Calculations on a (001) slab of ZnRhMg (No. 139) (13.6 Å thin film) with DFT (LDA) (remark: doubtful: it includes the strain energy of another functional's geometry) yield a surface energy σ of 1.1 J/m^2. With DFT-r2SCAN, we obtain for the 119Sn Mössbauer resonance in Sn<sub>3</sub>Ni<sub>5</sub>Sr (No. 63) a mean IS (vs. CaSnO<sub>3</sub> or SnO<sub>2</sub>) of 1.69 mm/s. Calculations on the (001) surface of Tl2Re3Cl18 (P1) with r2SCAN+rVV10 yield a surface energy σ of 0.1 J/m^2. With DFT-PBEsol, we obtain for perovskite potassium zinc trifluoride ((110) plane strained biaxially by +1.2%) a minimum optical phonon frequency ω<sub>min</sub> at the Γ point (imaginary modes negative) of 108.2 cm⁻¹, an average high-frequency dielectric constant of 2.401 and an orientationally averaged refractive index in the long-wavelength limit of 1.549. Experiment gives unstrained KZnF3 (Pm-3m) an electronic permittivity of 2.17 (single crystal, infrared reflectivity at room temperature) and a refractive index of 1.53 (at 589 nm). Calculations on ThBaK<sub>2</sub>S<sub>4</sub> (No. 10) with r2SCAN+rVV10 yield a mean Bader effective charge Q<sub>B</sub> of K of 0.81 e, a mean Bader effective charge Q<sub>B</sub> of Ba of 1.45 e, a mean Bader effective charge Q<sub>B</sub> of Th of 2.37 e and a mean Bader effective charge Q<sub>B</sub> of S of -1.36 e. Calculations on Ge<sub>3</sub>Si<sub>3</sub>N<sub>8</sub> (No. 5) with PET-MAD-S 1.6+D3(BJ) (machine-learned potential) (remark: without LO-TO splitting) yield a top zone-centre optical mode of 939 cm⁻¹. Calculations on VGaO<sub>3</sub> (No. 63) with r2SCAN+U yield a magnetic moment per atom of 0.0 Bohr magnetons per atom. Calculations on Al(001) on AlN(10−10) (wurtzite structure) with r2SCAN+rVV10 with HSE06 band edges yield an n-type Schottky barrier height of 2.46 eV. Experiment gives Al on AlN a Schottky barrier for electrons of 1.76 eV (film). With r2SCAN with HSE06 band edges, we obtain for magnesium replacing lutetium in GaLu<sub>5</sub>S<sub>9</sub> (No. 2) (2i site, fractional coordinates 0.25, 0.49, 0.01, growth regime where this defect forms most readily) (remark: further charges may be stable) a formation energy at the VBM for charge state +1 of 1.79 eV, a formation energy at the VBM for charge state 0 of 1.51 eV and a formation energy at the VBM for charge state -1 of 1.83 eV. With DFT-r2SCAN, we obtain for Pd<sub>3</sub>RhHf<sub>8</sub> (No. 123) a Hf 5d partial density of states at the Fermi level per eV per Hf atom of 0.64, a Rh 4d partial density of states at the Fermi level per eV per Rh atom of 0.63 and a Pd 4d partial density of states at the Fermi level per eV per Pd atom of 0.24. Calculations on Ni<sub>2</sub>Y<sub>6</sub>N (No. 14) with DFT-r2SCAN yield an elastic constant C<sub>11</sub> of 111 GPa, an elastic constant C<sub>12</sub> of 46.4 GPa, an elastic constant C<sub>13</sub> of 50.8 GPa, an elastic constant C<sub>22</sub> of 108 GPa, an elastic constant C<sub>23</sub> of 48.0 GPa and an elastic constant C<sub>33</sub> of 89.5 GPa. With DFT-r2SCAN, we obtain for Sn<sub>2</sub>InLa<sub>6</sub> (No. 189) (remark: metallic, and in good metals electrons carry most of the heat) a K/G of 2.40, a longitudinal speed of sound of 3.30 km s⁻¹, a transverse sound velocity of 1.71 km s⁻¹, an average speed of sound of 1.91 km s⁻¹, a characteristic Debye temperature Θ of 174 K and a minimum phonon thermal conductivity of 0.35 W/(m·K).